Computed values

Crystal & Symmetry & System & measured & Theory & Remark & Calculated band gap [eV] \\
\hline
Er(OH)3 (erbium(III) hydroxide) & P6_3/m & - & - & HSE06 hybrid DFT & 4f levels left out & 5.51 \\
Ba8Ag2Au & C2/m & - & - & r2SCAN meta-GGA & - & 0.00 \\
K3Sb & P63/mmc & - & band gap = 1.1 eV (hexagonal, n-type photocathode) & HSE06 hybrid DFT & - & 0.98 \\
HgZn7Sn8As16 & I-4 & - & - & HSEsol & - & 0.57 \\
Sc4HgS2 & Cmcm & - & - & r2SCAN meta-GGA & - & 0.00 \\
Ba3SrCu & P21/m & - & - & r2SCAN meta-GGA & - & 0.00 \\
CdPb4S2Se3 & Imm2 & - & - & HSE06 hybrid DFT & - & 1.29 \\
WCdInF6 & P312 & - & - & HSE06 hybrid DFT & doubtful: a missing or small moment may come from starting with too little spin, or none & 0.00 \\
Y6Sb2TeSe3 & C2/m & - & - & HSE06 hybrid DFT & - & 0.00 \\
Ti2NbN3 & Immm & - & - & r2SCAN meta-GGA & - & 0.00 \\
AlTaW4 & Cmmm & - & - & HSE06 hybrid DFT & - & 0.00 \\
Rb2SnBrI3 & Immm & - & - & r2SCAN+D3(BJ)-ATM & - & 0.99 \\
Lu2Si2O7 (lutetium pyrosilicate) & C2/m & - & optical gap = 7.15 eV (10 K, exciton peak in synchrotron VUV luminescence excitation) & an optimally tuned hybrid with spin-orbit coupling & - & 8.07 \\
LiBaGaSb2 & I-4m2 & - & - & HSE06 hybrid DFT & - & 0.34 \\
Cs2Mg2AsSb & P4mm & - & - & HSE06 hybrid DFT & - & 1.54 \\
Rb2SeCl6 & Fm-3m & - & - & HSE06 hybrid DFT & - & 3.22 \\
Pt3S2 & R-3m & - & - & vdW-DF-cx & - & 0.00 \\
Mg3SSe2 & Immm & - & - & DSH & - & 3.24 \\
Pd2CoNiSn8 & I4/mmm & - & - & vdW-DF-cx & - & 0.00 \\
Sb0.036B0.964N & P6_3/mmc & randomly mixed alloy & - & HSE06 hybrid DFT & The cell didn't keep the structure that is given, since its atoms moved up to 1.2 Å from their sites, so its values are those of a distorted form & 4.61 \\
ScZr2Ru & Imm2 & - & - & r2SCAN meta-GGA & - & 0.00 \\
Na2LiBiCl6 & R3 & - & - & HSE06 hybrid DFT & - & 5.04 \\
BaPb2(CO3)2F2 & R-3m & - & - & HSE06 hybrid DFT & - & 5.43 \\
RbFe(SeO3)(SeO4) & R-3m & - & - & HSE06 hybrid DFT & - & 3.67 \\
LaFeO2(O2) & P-1 & - & - & HSE06 hybrid DFT & - & 3.44 \\
RaGdF5 & C2/c & - & - & r2SCAN meta-GGA & - & 6.35 \\
Ti6ZnSn & Pm-3 & - & - & r2SCAN meta-GGA & - & 0.00 \\
MgSeO4 (magnesium selenate) & Pnma & - & - & HSE06 hybrid DFT & - & 5.63 \\
AgAu4Bi & F-43m & - & - & HSE06 hybrid DFT & - & 0.00 \\
KMgCl3·6H2O & C2/c & - & - & r2SCAN meta-GGA & - & 5.93 \\
BaAg2MnBr8 & P-1 & - & - & HSE06 hybrid DFT & - & 0.97 \\
Cd3Hg2ZnTe6 & P3m1 & (0001) plane strained biaxially by +1.6% & - & HSE06 hybrid DFT & - & 0.73 \\